Crystal  Space group  lab value  Method  Result
CoNi  #187  Co0.5Ni0.5 (alloy, Fm-3m): magnetic anisotropy constant -0.0108 MJ/m³ (293 K, K1; composition in %); CoNi (Fm-3m): saturation moment per atom 1.2 μB (extrapolated to 0 K and infinite field, magnetic induction)  r²SCAN+SOC  magnetocrystalline anisotropy K 1.74 MJ/m³; magnetocrystalline anisotropy (MCA) 0.12 meV per magnetic atom; anisotropy field B$_a$ 3.1 T; magnetic hardness parameter κ 1.04; theoretical limit of the magnetic energy product (BH)_max 406 kJ/m³; spin magnetisation 1.43 T
SrMn$_2$Sb$_2$  #164  -  r²SCAN+SOC  magnetocrystalline anisotropy K -0.95 MJ/m³; magnetocrystalline anisotropy (MCA) -0.41 meV per magnetic atom
Mn$_5$Fe$_5$Si$_6$  #38  -  r²SCAN+SOC  magnetocrystalline anisotropy K 0.090 MJ/m³; magnetocrystalline anisotropy (MCA) 0.011 meV per magnetic atom; anisotropy field B$_a$ 0.15 T; magnetic hardness parameter κ 0.23; theoretical limit of the magnetic energy product (BH)_max 162 kJ/m³; spin magnetisation 1.49 T
MnFe$_2$Ir  #139  -  r²SCAN+SOC  magnetocrystalline anisotropy K 14.1 MJ/m³; magnetocrystalline anisotropy (MCA) 1.5 meV per magnetic atom; anisotropy field B$_a$ 65 T; magnetic hardness parameter κ 7.74; theoretical limit of the magnetic energy product (BH)_max 59 kJ/m³; spin magnetisation 0.54 T
ZrCoRhAl  F-43m  -  r²SCAN+SOC  magnetocrystalline anisotropy K -0.90 MJ/m³; magnetocrystalline anisotropy (MCA) -0.34 meV per magnetic atom
CrNiIr$_2$  #47  -  r²SCAN+SOC  magnetocrystalline anisotropy K 4.88 MJ/m³; magnetocrystalline anisotropy (MCA) 0.79 meV per magnetic atom; spin magnetisation 0.19 T
ZnFe2O4  R3m  ZnFe2O4 (spinel): saturation magnetisation 0.289 T (film, nanostructure, 300 K, as-sputtered, nanocrystalline, partly amorphous, cation-disordered, field in plane)  r²SCAN+SOC  magnetocrystalline anisotropy K -0.28 MJ/m³; magnetocrystalline anisotropy (MCA) -0.065 meV per magnetic atom; spin magnetisation 0.78 T
CoNi$_3$  #194  CoNi3 (alloy, Fm-3m): saturation moment per atom 0.9625 μB (magnetic induction)  r²SCAN+SOC  magnetocrystalline anisotropy K 1.23 MJ/m³; magnetocrystalline anisotropy (MCA) 0.081 meV per magnetic atom; anisotropy field B$_a$ 2.7 T; magnetic hardness parameter κ 1.10; theoretical limit of the magnetic energy product (BH)_max 255 kJ/m³; spin magnetisation 1.13 T